compound & space group & system & measured & functional & remark & highest optical phonon frequency at Γ [cm-1] \\
\hline
Mo$_2$PtNi & I4/mmm & - & - & DFT (PBEsol) & without LO-TO splitting & 226 \\
CaAgLaGa & F$\bar{4}$3m & - & - & DFT (PBEsol) & without LO-TO splitting & 171 \\
Ga$_2$SbBi & P$\bar{4}$m2 & - & - & DFT (PBEsol) & without LO-TO splitting & 205 \\
RaS$_2$ & C2/c & +0.8% biaxial strain in the (001) plane & - & DFT (r2SCAN) & without LO-TO splitting & 473 \\
Cu$_5$AgSi & P4/mmm & - & - & HISS & doubtful: it relaxed to a cell whose proportions differ from the given one's by over 8%; without LO-TO splitting & 337 \\
AgNi3Al4 & P4/mmm & - & - & DFT (PBEsol) & without LO-TO splitting & 383 \\
BaLa$_2$Cr$_2$TiO$_9$ & Cmmm & - & - & r2SCAN+U & without LO-TO splitting & 756 \\
SrMgYWO$_6$ & Cm & - & - & DFT (PBEsol) & without LO-TO splitting & 767 \\
LiTlC & F$\bar{4}$3m & - & - & PET-OMat-S+D3(BJ) (machine-learned potential) & without LO-TO splitting & 350 \\
Cd$_2$Zn$_2$S$_3$Te & R3m & - & - & DFT (r2SCAN) & without LO-TO splitting & 331 \\
Cl & R$\bar{3}$m & - & Cl (Cmce): highest zone-centre phonon 539 cm⁻¹ (Raman spectroscopy) & r2SCAN+D3(BJ) & without LO-TO splitting & 530 \\
Ba$_2$SrSnS$_4$ & Imma & - & - & r2SCAN+rVV10 & has imaginary modes; without LO-TO splitting & 244 \\
Mn$_2$FeNi & Pmm2 & at 4 GPa & - & MACE-MPA-0 (machine-learned potential) & without LO-TO splitting & 263 \\
BaCuAs & P$\bar{6}$m2 & - & - & DFT (PBEsol) & without LO-TO splitting & 191 \\
Bi2Cu2O2SeS & P4mm & - & - & DFT (r2SCAN) & without LO-TO splitting & 430 \\
Sc$_2$SiGeS$_6$ & R3 & - & - & DFT (LDA) & without LO-TO splitting & 514 \\
CsGdMnSe$_3$ & Cmcm & - & - & r2SCAN+rVV10 & without LO-TO splitting & 256 \\
Ru$_7$PtNi$_2$ & P3m1 & - & - & PET-OMat-S (machine-learned potential) & without LO-TO splitting & 265 \\
K$_2$TeBr$_3$Cl$_3$ & Cm & on the lattice of Rb2TeBr3Cl3 & - & DFT (r2SCAN) & without LO-TO splitting & 258 \\
HfRuRhGa & F$\bar{4}$3m & +4.5% biaxial strain in the (001) plane & - & DFT (PBEsol) & without LO-TO splitting & 219 \\
rock-salt InN & Fm-3m & +1% uniaxial strain along [111], other dimensions held & InN (F-43m): highest zone-centre phonon 457 cm⁻¹ (film, Raman scattering) & DFT (PBEsol) & without LO-TO splitting & 262 \\
Cd$_3$Hg$_5$S$_6$Se$_2$ & P3m1 & - & - & DFT (PBEsol) & without LO-TO splitting & 285 \\
Gd$_2$Cu$_2$S$_5$ & P4$_2$/m & - & - & DFT (PBEsol) & without LO-TO splitting & 323 \\
rocksalt ZrN & - & - & - & DFT (r2SCAN) & without LO-TO splitting & 487 \\
CaP & P$\bar{6}$2m & - & - & DFT (PBEsol) & without LO-TO splitting & 429 \\
Ba2SmMoO6 & P-1 & - & - & r2SCAN+U & without LO-TO splitting & 788 \\
Ag$_4$TiS$_4$ & I$\bar{4}$2m & - & - & DFT (PBEsol) & without LO-TO splitting & 387 \\
Zr$_2$TiNbN$_4$ & P$\bar{6}$m2 & - & - & PET-MAD-S 1.6 (machine-learned potential) & without LO-TO splitting & 672 \\
Au$_2$Ga$_2$P$_2$SbAs & P2 & - & - & PET-OMAD-S (machine-learned potential) & without LO-TO splitting & 370 \\
SrNiRu$_2$O$_8$ & C2/m & - & - & r2SCAN+U & has imaginary modes; without LO-TO splitting & 857 \\
FrCs$_4$HBr$_4$ & I4/m & +1.5% uniaxial strain along [100] & - & hybrid DFT (HSE06) & without LO-TO splitting & 375 \\
SnHf$_2$SiO$_8$ & P2/m & - & - & MACE-MPA-0 (machine-learned potential) & without LO-TO splitting & 816 \\